Calculations on LiGaSi [F-43m] with DFT (LDA) (remark: doubtful: the gap is so narrow that the bands may be crossed or inverted) yield a calculated lowest direct band-gap energy E_dir of 1.201 eV.
With DFT (LDA), we obtain for YNi2Si2 [I4/mmm] a density of electronic states g(E) within roughly 0.2 eV on either side of the Fermi level of 0.598 states/eV per atom.
As measured, CuAu3 (Pm-3m) has a volume of 17.07 Å³/atom (diffraction). Calculations on L12-ordered CuAu3 with DFT-PBEsol yield a volume per atom of 15.7 A^3/atom.
With DFT-r2SCAN, we obtain for intermetallic MoAl5 [R-3c, No. 167] a formation enthalpy of -0.26 eV atom⁻¹.
With r²SCAN, from the optical spectrum, we obtain for ullmannite-type PdSbS [P2_13, No. 198] a Drude plasma energy ħω_p of 2.42 eV.
With DFT-HSE06, we obtain for LiHCl2 [Pnnm, No. 58] a calculated VBM–CBM gap of 7.62 eV.
With DFT-PBE, we obtain for antiperovskite Ti3AlC a density of electronic states g(E) within roughly 0.2 eV on either side of the Fermi level of 0.603 states/eV per atom.
Measurements on unstrained BN (P-6m2) find an optical gap of 6.04 eV (deep-UV cryogenic micro-photoluminescence of the exciton). Calculations on BN [P-6m2, No. 187] (+3% biaxial strain in the (0001) plane) with rev-vdW-DF2 yield a calculated VBM–CBM gap of 4.16 eV.